Simulation summary

r²SCAN gives Hf1 Mo1 Rh1 Zr1 (P4mm) a shear modulus of 53.6 GPa, a Young's modulus of 146 GPa, a Poisson ratio of 0.36, a density of 10.9 g/cm³, a hydrostatic bulk modulus of 174 GPa and a universal anisotropy index of 0.89. MACE-MPA-0 (machine-learned potential) predicts that Fe6AlGaB (P-6) has an elastic Debye temperature of 456.8 K. MACE-MPA-0 (machine-learned potential) predicts that Ag1 Fe1 Pd2 (P4/mmm) has a bulk modulus of 130 GPa. r²SCAN gives a disordered solid solution of CdGeₓSi₁₋ₓP₂ (x = 0.625) (I4̄2d) a mixing energy of 1.1 meV/atom, an interaction parameter of 0.019 eV per shared site, a density of 4.35 g/cm³ and a volume above Vegard's law of 0.0 %. r2SCAN+rVV10 with HSE06 band edges predicts that Sn_Sb in S3 Sb2 (P1̄) (most favourable growth environment for this defect, position 2i, (x, y, z) = (0.39, 0.37, 0.83)) has a formation energy with Fermi level at valence band top (charge +1) of 0.24 eV, a formation energy with Fermi level at valence band top (charge 0) of 1.11 eV and a formation energy with Fermi level at valence band top (charge -1) of 2.02 eV. r²SCAN predicts that Ga6 In8 Sn1 (R3̄) has an electrons per atom (filled shells, Ga 4p) of 1.8, a band centre from the Fermi level (filled shells, Ga 4p) of -3.81 eV, an electrons per atom (filled shells, Sn 5s) of 1.4, a band centre from the Fermi level (filled shells, Sn 5s) of -6.84 eV, an electrons per atom (filled shells, Sn 5p) of 2.5 and a band centre from the Fermi level (filled shells, Sn 5p) of -3.06 eV. r²SCAN predicts that Mg2IrGa3 (Cmcm) has a density of 7.64 g/cm³, an energy above competing phases of 54 meV/atom, a cohesive energy of 3.54 eV/atom and a states at Fermi level of 0.28 per eV per atom. r²SCAN predicts that Ca4YS5 (I4/mmm) has a resistivity times mean free path along worst axis of 293 ×10⁻¹⁶ Ω m². r2SCAN+rVV10 gives As3 La6 S1 Se2 (C2/m) a states at the Fermi level of 0.39 per eV per atom. r²SCAN predicts that Al1 Sc1 Si1 (Cmcm) has an energy of formation of -0.61 eV per atom. r²SCAN gives Al1 Co1 La2 Mg1 (P4/mmm) an energy of formation of -0.14 eV per atom. In experiments on unstrained Au1 Cs1 F6 (R-3), the highest zone-centre phonon is 640 cm⁻¹ (powder, infrared absorption). r²SCAN predicts that Au1 Cs1 F6 (R3̄) (biaxially strained by -1% in the (101̄0) plane) (remark: without LO-TO splitting) has a top optical phonon of 623 cm⁻¹. r2SCAN+rVV10 gives Br1 H1 Mg1 O1(101̄0) (P6₃mc) a surface energy of 0.25 J/m². r²SCAN predicts that Cr1 Mn6 V5 (Immm) has an elastic constant (C11) of 202 GPa, an elastic constant (C12) of 40.5 GPa, an elastic constant (C13) of 26.6 GPa, an elastic constant (C22) of 188 GPa, an elastic constant (C23) of 43.2 GPa and an elastic constant (C33) of 198 GPa. HSE predicts that Hf1 Mg1 O4 Zn1 (Cm) has a calculated band gap of 4.90 eV. HSEsol predicts that Ag1 Pt1 Y2(110) (P4/mmm) (7.4-Å-thick slab) (remark: doubtful) has a density of states within about 0.2 eV of the Fermi level of 0.559 states/eV per atom.